Calculated properties

## cubic Sr6N2BiSb (space group Fm-3m)
PET-OMAD-S (machine-learned potential) results
directionally averaged linear coefficient of thermal expansion (CTE) at room temperature: 12.05 ppm/°C
Gruneisen gamma at room temperature: 1.241
constant-pressure heat capacity (Cp) at room temperature: 238.6 J/(mol K)
entropy at 298.15 K: 399.9 J/(mol K)

## CaSnO3 (space group Cmcm)
r2SCAN meta-GGA results
directionally averaged linear coefficient of thermal expansion (CTE) at room temperature: 8.468 ppm/°C
Gruneisen gamma at room temperature: 1.429
constant-pressure heat capacity (Cp) at room temperature: 98.70 J/(mol K)
entropy at 298.15 K: 93.30 J/(mol K)
measured: CaSnO3 (Pnma): standard entropy = 83.7 J/(mol K) (298 K)

## CaF2-type PtAl2
PET-OMAD-S (machine-learned potential) results
directionally averaged linear coefficient of thermal expansion (CTE) at room temperature: 8.027 ppm/°C
Gruneisen gamma at room temperature: 1.455
constant-pressure heat capacity (Cp) at room temperature: 68.64 J/(mol K)
entropy at 298.15 K: 86.52 J/(mol K)

## tetragonal ordered GaP0.4As0.6 (space group I-4m2)
r2SCAN meta-GGA results
directionally averaged linear coefficient of thermal expansion (CTE) at room temperature: 5.250 ppm/°C
Gruneisen gamma at room temperature: 0.715
constant-pressure heat capacity (Cp) at room temperature: 45.38 J/(mol K)
entropy at 298.15 K: 60.18 J/(mol K)

## alpha-alane (AlH3)
PET-OMAD-S (machine-learned potential) results
directionally averaged linear coefficient of thermal expansion (CTE) at room temperature: 6.968 ppm/°C
CTE perpendicular to c at room temperature: -14.36 ppm/°C
c-axis coefficient of thermal expansion (CTE) at room temperature: 49.62 ppm/°C
Gruneisen gamma at room temperature: 0.316
constant-pressure heat capacity (Cp) at room temperature: 41.16 J/(mol K)
entropy at 298.15 K: 32.896 J/(mol K)
measured: heat capacity = 40.2 J/(mol K) (single crystal, 298 K), standard entropy = 30 J/(mol K) (298.15 K, evaluated compilation)

## A15 Mo3Pt
PET-OMAD-S (machine-learned potential) results
directionally averaged linear coefficient of thermal expansion (CTE) at room temperature: 7.276 ppm/°C
Gruneisen gamma at room temperature: 2.272
constant-pressure heat capacity (Cp) at room temperature: 95.96 J/(mol K)
entropy at 298.15 K: 134.72 J/(mol K)

## tetragonal copper indium gallium selenide (Cu2InGaSe4) (space group I-4)
GGA-PBEsol results
directionally averaged linear coefficient of thermal expansion (CTE) at room temperature: 7.390 ppm/°C
Gruneisen gamma at room temperature: 0.852
constant-pressure heat capacity (Cp) at room temperature: 191.12 J/(mol K)
entropy at 298.15 K: 304.24 J/(mol K)

## Sc3CSn (space group Pm-3m)
r2SCAN meta-GGA results
directionally averaged linear coefficient of thermal expansion (CTE) at room temperature: 8.177 ppm/°C
Gruneisen gamma at room temperature: 1.349
constant-pressure heat capacity (Cp) at room temperature: 110.50 J/(mol K)
entropy at 298.15 K: 129.00 J/(mol K)

## C-type Lu2Si2O7
GGA-PBEsol results
directionally averaged linear coefficient of thermal expansion (CTE) at room temperature: 1.332 ppm/°C
Gruneisen gamma at room temperature: 0.263
constant-pressure heat capacity (Cp) at room temperature: 190.6 J/(mol K)
entropy at 298.15 K: 197.9 J/(mol K)
measured: linear thermal expansion coefficient = 5.4 10⁻⁶/K (polycrystal, 295 to 1523 K, dilatometry up to 1250 °C)

## RuPdAl2 (space group P4/mmm)
GGA-PBEsol results
directionally averaged linear coefficient of thermal expansion (CTE) at room temperature: 9.027 ppm/°C
Gruneisen gamma at room temperature: 1.954
constant-pressure heat capacity (Cp) at room temperature: 91.28 J/(mol K)
entropy at 298.15 K: 102.72 J/(mol K)

## cubic ordered Mg0.75Cd0.25Se (space group P-43m)
PET-OMAD-S (machine-learned potential) results
directionally averaged linear coefficient of thermal expansion (CTE) at room temperature: 3.465 ppm/°C
Gruneisen gamma at room temperature: 0.336
constant-pressure heat capacity (Cp) at room temperature: 46.72 J/(mol K)
entropy at 298.15 K: 73.66 J/(mol K)

## wolframite-type ScNbO4 (space group P2/c)
r2SCAN meta-GGA results
directionally averaged linear coefficient of thermal expansion (CTE) at room temperature: 3.927 ppm/°C
Gruneisen gamma at room temperature: 0.786
constant-pressure heat capacity (Cp) at room temperature: 112.32 J/(mol K)
entropy at 298.15 K: 101.34 J/(mol K)

## cubic titanium aluminum nitride (TiAl3N4) (space group Pm-3m)
GGA-PBEsol results
directionally averaged linear coefficient of thermal expansion (CTE) at room temperature: 7.312 ppm/°C
Gruneisen gamma at room temperature: 1.773
constant-pressure heat capacity (Cp) at room temperature: 138.96 J/(mol K)
entropy at 298.15 K: 96.00 J/(mol K)

## cubic nickel palladium silicide (NiPd3Si8) (space group Pm-3m)
PET-OMAD-S (machine-learned potential) results
directionally averaged linear coefficient of thermal expansion (CTE) at room temperature: 9.121 ppm/°C
Gruneisen gamma at room temperature: 1.504
constant-pressure heat capacity (Cp) at room temperature: 271.1 J/(mol K)
entropy at 298.15 K: 322.3 J/(mol K)

## tetragonal intermetallic Sc2RuIr (space group P4/mmm)
PET-OMAD-S (machine-learned potential) results
directionally averaged linear coefficient of thermal expansion (CTE) at room temperature: 9.032 ppm/°C
Gruneisen gamma at room temperature: 1.724
constant-pressure heat capacity (Cp) at room temperature: 94.16 J/(mol K)
entropy at 298.15 K: 122.96 J/(mol K)

## Ru4AlGe3 (space group Im-3m)
PET-OMAD-S (machine-learned potential) results
directionally averaged linear coefficient of thermal expansion (CTE) at room temperature: 12.11 ppm/°C
Gruneisen gamma at room temperature: 2.695
constant-pressure heat capacity (Cp) at room temperature: 190.80 J/(mol K)
entropy at 298.15 K: 243.60 J/(mol K)

## MgGeP2 (space group I-42d)
GGA-PBEsol results
directionally averaged linear coefficient of thermal expansion (CTE) at room temperature: 3.011 ppm/°C
Gruneisen gamma at room temperature: 0.374
constant-pressure heat capacity (Cp) at room temperature: 87.32 J/(mol K)
entropy at 298.15 K: 105.44 J/(mol K)

## monoclinic ordered Si0.75Ge0.25O2 (space group C2)
GGA-PBEsol results
directionally averaged linear coefficient of thermal expansion (CTE) at room temperature: 22.72 ppm/°C
Gruneisen gamma at room temperature: 0.546
constant-pressure heat capacity (Cp) at room temperature: 47.88 J/(mol K)
entropy at 298.15 K: 50.34 J/(mol K)

## orthorhombic indium tantalum oxide (InTaO4) (space group Cmmm)
GGA-PBEsol results
directionally averaged linear coefficient of thermal expansion (CTE) at room temperature: 5.460 ppm/°C
Gruneisen gamma at room temperature: 1.133
constant-pressure heat capacity (Cp) at room temperature: 115.92 J/(mol K)
entropy at 298.15 K: 125.82 J/(mol K)

## rhombohedral magnesium selenide (MgSe) (space group R3m)
r2SCAN meta-GGA results
directionally averaged linear coefficient of thermal expansion (CTE) at room temperature: 6.062 ppm/°C
Gruneisen gamma at room temperature: 0.630
constant-pressure heat capacity (Cp) at room temperature: 46.00 J/(mol K)
entropy at 298.15 K: 63.46 J/(mol K)
measured: MgSe (rock salt, Fm-3m): heat capacity = 47.98 J/(mol K) (298 K), standard entropy = 62.76 J/(mol K) (298 K)

## cubic intermetallic NiAu3In8 (space group Pm-3m)
GGA-PBEsol results
directionally averaged linear coefficient of thermal expansion (CTE) at room temperature: 16.50 ppm/°C
Gruneisen gamma at room temperature: 2.061
constant-pressure heat capacity (Cp) at room temperature: 304.0 J/(mol K)
entropy at 298.15 K: 535.2 J/(mol K)

## zinc-blende InP (space group F-43m)
r2SCAN meta-GGA results
directionally averaged linear coefficient of thermal expansion (CTE) at room temperature: 4.734 ppm/°C
Gruneisen gamma at room temperature: 0.667
constant-pressure heat capacity (Cp) at room temperature: 45.24 J/(mol K)
entropy at 298.15 K: 63.20 J/(mol K)
measured: linear thermal expansion coefficient = 4.6 10⁻⁶/K (300 K), Grüneisen parameter = 0.6 (high-temperature value, thermal expansion), heat capacity = 45.4 J/(mol K) (sphalerite, 298.2 K), standard entropy = 59.8 J/(mol K) (298.15 K, evaluated compilation)

## face-centered cubic Pb
GGA-PBEsol results
directionally averaged linear coefficient of thermal expansion (CTE) at room temperature: 22.90 ppm/°C
Gruneisen gamma at room temperature: 2.355
constant-pressure heat capacity (Cp) at room temperature: 26.38 J/(mol K)
entropy at 298.15 K: 62.40 J/(mol K)
measured: linear thermal expansion coefficient = 29 10⁻⁶/K (typical value), Grüneisen parameter = 2.78 (thermodynamic identity), heat capacity = 26.7 J/(mol K) (fcc, 293 K), standard entropy = 15.51 cal/(mol K) (fcc, 298 K)

## cubic intermetallic Nb6RhPt (space group Pm-3)
PET-OMAD-S (machine-learned potential) results
directionally averaged linear coefficient of thermal expansion (CTE) at room temperature: 7.390 ppm/°C
Gruneisen gamma at room temperature: 1.777
constant-pressure heat capacity (Cp) at room temperature: 194.32 J/(mol K)
entropy at 298.15 K: 295.20 J/(mol K)

## Mg4AgPt3Sb4 (space group P-43m)
GGA-PBEsol results
directionally averaged linear coefficient of thermal expansion (CTE) at room temperature: 12.18 ppm/°C
Gruneisen gamma at room temperature: 1.741
constant-pressure heat capacity (Cp) at room temperature: 292.8 J/(mol K)
entropy at 298.15 K: 439.9 J/(mol K)

## tetragonal K4Li4SeS3 (space group I4mm)
PET-OMAD-S (machine-learned potential) results
directionally averaged linear coefficient of thermal expansion (CTE) at room temperature: 27.26 ppm/°C
Gruneisen gamma at room temperature: 1.308
constant-pressure heat capacity (Cp) at room temperature: 282.2 J/(mol K)
entropy at 298.15 K: 369.6 J/(mol K)

## CsCl-type CaPd (space group Pm-3m)
PET-OMAD-S (machine-learned potential) results
directionally averaged linear coefficient of thermal expansion (CTE) at room temperature: 18.72 ppm/°C
Gruneisen gamma at room temperature: 1.746
constant-pressure heat capacity (Cp) at room temperature: 49.58 J/(mol K)
entropy at 298.15 K: 84.70 J/(mol K)

## cubic intermetallic SrHg (space group Pm-3m)
PET-OMAD-S (machine-learned potential) results
directionally averaged linear coefficient of thermal expansion (CTE) at room temperature: 25.34 ppm/°C
Gruneisen gamma at room temperature: 1.747
constant-pressure heat capacity (Cp) at room temperature: 51.30 J/(mol K)
entropy at 298.15 K: 108.36 J/(mol K)

## tetragonal SrZnAsF (space group P4/nmm)
GGA-PBEsol results
directionally averaged linear coefficient of thermal expansion (CTE) at room temperature: 16.64 ppm/°C
Gruneisen gamma at room temperature: 1.408
constant-pressure heat capacity (Cp) at room temperature: 96.00 J/(mol K)
entropy at 298.15 K: 136.60 J/(mol K)

## cubic intermetallic VMoIr6 (space group Fm-3m)
r2SCAN meta-GGA results
directionally averaged linear coefficient of thermal expansion (CTE) at room temperature: 6.849 ppm/°C
Gruneisen gamma at room temperature: 2.589
constant-pressure heat capacity (Cp) at room temperature: 196.48 J/(mol K)
entropy at 298.15 K: 270.64 J/(mol K)

## cubic Rb2SiH6 (space group Fm-3m)
r2SCAN meta-GGA results
remark: doubtful
directionally averaged linear coefficient of thermal expansion (CTE) at room temperature: 34.79 ppm/°C
Gruneisen gamma at room temperature: 1.559
constant-pressure heat capacity (Cp) at room temperature: 109.17 J/(mol K)
entropy at 298.15 K: 144.72 J/(mol K)

## monoclinic calcium tin platinum oxide (Ca2SnPtO6) (space group C2/m)
r2SCAN meta-GGA results
directionally averaged linear coefficient of thermal expansion (CTE) at room temperature: 7.685 ppm/°C
Gruneisen gamma at room temperature: 1.350
constant-pressure heat capacity (Cp) at room temperature: 193.7 J/(mol K)
entropy at 298.15 K: 182.7 J/(mol K)